Values from experiment

composition & method & value [kJ/mol] \\
\hline
Sn (I41/amd, 298.15 K): Standard enthalpy of grey tin (diamond structure) minus that of white β-tin at 298.15 K; negative means the diamond phase is lower in enthalpy & experiment & -2.1 \\
SiO2 (P41212, powder, 298 K): Enthalpy of alpha-cristobalite (P41212) minus that of alpha-quartz (P3221) at 298 K, per mole of SiO2; positive means that quartz is lower, so changing cristobalite to quartz releases this heat & experiment & 2.84 \\
NaNbO3 (R3c, powder): Enthalpy of ilmenite (R-3) NaNbO3 minus that of the stable orthorhombic perovskite form (the room-temperature phase, not R3c), per mole of NaNbO3; positive means the ilmenite is metastable; uncertainty 1.3 kJ/mol & experiment & 5.5 \\
CeO2 (Fm-3m): Regular-solution interaction parameter W for mixing ZrO2 into cubic CeO2, with ΔH_mix = W x(1−x) per mole of Ce1−xZrxO2, fitted to measured solubility limits (positive means mixing is endothermic) & experiment & 28 \\
AlHO2 (Pnma, powder, 298 K): Standard enthalpy of formation from the elements of boehmite (the layered gamma-AlOOH polymorph, not Pnma diaspore), per mole of AlOOH, extrapolated to zero surface area (+/- 1.1); boehmite is found metastable with respect to diaspore & experiment & -994 \\
CsCl (Pm-3m): Measured energy of CsCl-type (Pm-3m) CsCl minus that of rocksalt-type (Fm-3m) CsCl, from the ambient-pressure thermal transition between them, per mole of CsCl; negative means that the CsCl type lies lower; uncertainty 0.08 kJ/mol & experiment & -2.96 \\
BaTiO3 (Pm-3m): Interaction parameter (lambda) of the enthalpy of mixing of BaTiO3 with SrTiO3 in (Ba,Sr)TiO3 solid solutions, 8.5 +/- 3.8 kJ/mol; positive means that mixing is endothermic & experiment & 8.5 \\
AlNi3 (Pm-3m, polycrystal, 1522 K): Partial molar enthalpy of mixing of Ni in γ'-(Ni,Pt)3Al with 2.0 at.% Pt replacing Ni (24.3 at.% Al) at 1522 K, per mole of Ni, relative to pure solid Ni; positive is endothermic & experiment & 7.1 \\
TiN (Fm-3m, film): Overall heat released (positive = exothermic) when rock-salt Ti0.5Al0.5N, TiN with half of its Ti replaced by Al, decomposes into rock-salt TiN and wurtzite AlN on heating. It is quoted from earlier work for comparison with the area under a whole DSC curve; the source does not say whether the mole is of formula units or atoms & experiment & 36.2 \\
TiC (Fm-3m): Regular-solution parameter a0 of rock-salt TiC(1-x)O(x), where the excess Gibbs energy of mixing from TiC and TiO is a0*x*(1-x) per mole of formula units, x being the fraction of C replaced by O (negative means mixing is favoured) & experiment & -98.8 \\
Al (Fm-3m): Heat released per mole of Si when Si precipitates as diamond-cubic Si from dilute solid solution in fcc Al, equal to the heat of solution (positive = dissolving absorbs heat); approximate & experiment & 54 \\
UO3 (P212121, 298.15 K): Standard enthalpy of formation from the elements of cubic delta-UO3 (Pm-3m, ReO3 type) at 298.15 K and 1 bar, per mole of UO3; negative is exothermic. It is not a transition enthalpy: the same table gives -1223.8 kJ/mol for the stable gamma phase and no value for the P212121 high-pressure phase & experiment & -1209.2 \\
TiN (Fm-3m, film): Heat released (positive = exothermic) when rock-salt Ti0.45Al0.55N, TiN with 55% of its Ti replaced by Al, decomposes into rock-salt TiN and wurtzite AlN on heating to 1500 degC. It is the area under the whole DSC curve, so it also includes defect recovery, grain growth and some nitrogen loss; the source does not say whether the mole is of formula units or atoms & experiment & 35.3 \\
AlN (Fm-3m, film): Heat released (positive = exothermic) when the rock-salt solid solution Al0.55Ti0.45N (45% of Al replaced by Ti) decomposes into rock-salt TiN and wurtzite AlN; integral of the whole DSC curve, so it also includes recovery of growth defects and recrystallisation & experiment & 35.3 \\
Si3N4 (Fd-3m, powder): Enthalpy of transformation from hexagonal beta-Si3N4 to cubic spinel Si3N4 (Fd-3m), H(spinel) minus H(beta), per mole of Si3N4; positive means the spinel lies higher; uncertainty 9.6 kJ/mol & experiment & 80.2 \\
SrTiO3 (Pm-3m): Interaction parameter lambda of the enthalpy of mixing of BaxSr1-xTiO3 from SrTiO3 and BaTiO3, with mixing enthalpy = lambda x(1-x) per mole of formula units; positive means mixing is endothermic (uncertainty 3.8 kJ/mol) & experiment & 8.5 \\